Calculated properties

## pyrite-type SnO₂
HSE results
calculated energy band gap: 2.68 eV
experiment: SnO2 (rutile, P42/mnm): band gap 3.8 eV (powder, UV-vis-NIR diffuse reflectance)

## Rh₂MgSe₄ [Fd3̄m]
HSE results
calculated energy band gap: 1.58 eV

## YAsOSe2 [P4/nmm]
HSE results
calculated energy band gap: 0.27 eV

## Sn₃Pb₂MgTe₅Se [Cm]
GGA-PBEsol results
calculated energy band gap: 0.37 eV